Reported measurements

| compound | volume of the unit cell [Å³], lab-measured |
|---|---|
| Hf2Cu (I4/mmm, 6 atoms per cell, diffraction) | 112 |
| HoBi2BrO4 (P4/mmm, 8 atoms per cell, X-ray powder diffraction) | 137 |
| NaC6O3N3H4S (P21/c, Z = 4, 193 K, diffraction) | 878 |
| TbS (Fm-3m, 8 atoms per cell, diffraction) | 168 |
| KAlF4 (P4/mbm, 12 atoms per cell, diffraction) | 157 |
| HfSiSe (tetragonal, P4/nmm, 6 atoms per cell) | 110 |
| La2Pd3Ge5 (U2Co3Si5-type orthorhombic, Ibam, Z = 4, powder XRD) | 770 |
| Cr3B4 (Immm, Z = 2, diffraction) | 115 |
| ScPd2Ga (Fm-3m, Z = 4, polycrystal, Guinier powder XRD) | 254 |
| LuFe2B2 (ThCr2Si2 type, I4/mmm, Z = 2, 298 K) | 114 |
| Tl2Ba2Ca3Cu4O12 (Tl2234, I4/mmm, Z = 2, nominal composition) | 623 |
| Sr10Al2ClF25 (Fd-3m, 304 atoms per cell, diffraction) | 4430 |
| Yb2Ni12P7 (P-6, 21 atoms per cell, diffraction) | 260 |
| Rb(In3Au2)2 (P-6m2, Z = 1, 293 K, X-ray diffraction) | 254 |
| RbH3C4O4Cl4 (P-1, Z = 2, 295 K, diffraction) | 526 |
| CaC6 (R-3m, hexagonal axes, 21 atoms per cell, powder X-ray diffraction) | 221 |
| CuInTe2 (chalcopyrite, I-42d, 16 atoms per cell) | 475 |
| AgYbMo2O8 (alloy, I-4, 24 atoms per cell, powder XRD) | 306 |
| ErCoH8C6N6O4 (Cmcm, Z = 4, 150 K, diffraction) | 1240 |
| LiCoO2 (α-NaFeO2 type, R-3m, hexagonal axes, Z = 3) | 97 |
| ThPb3 (Pm-3m, Z = 1, diffraction) | 115 |
| KAsF6 (R-3, hexagonal axes, Z = 3, 291 K, diffraction) | 340 |
| Ba2ScTaO6 (Fm-3m, Z = 4, powder, synchrotron X-ray diffraction) | 557 |
| C8H8Cu2F6N4Nb (Immm, Z = 2, 296 K, diffraction) | 623 |
| NiAsRh (P4/nmm, 6 atoms per cell, powder X-ray diffraction) | 78 |
| CdAl2S4 (spinel, Fd-3m, Z = 8, phase made at high pressure) | 1070 |
| YCuSn (P63mc, Z = 2, powder and single-crystal XRD) | 128 |
| Ce2Zn6Ge3 (P-62m, 11 atoms per cell, diffraction) | 210 |
| GeN3F7 (Pbam, Z = 4, 273 K, diffraction) | 798 |
| LiAlMo2O8 (P-1, Z = 2, diffraction) | 308 |
| SrGeTeO6 (P312, Z = 1, diffraction) | 120 |
| Ba6Zn7F26 (C2/m, Z = 2, diffraction) | 1100 |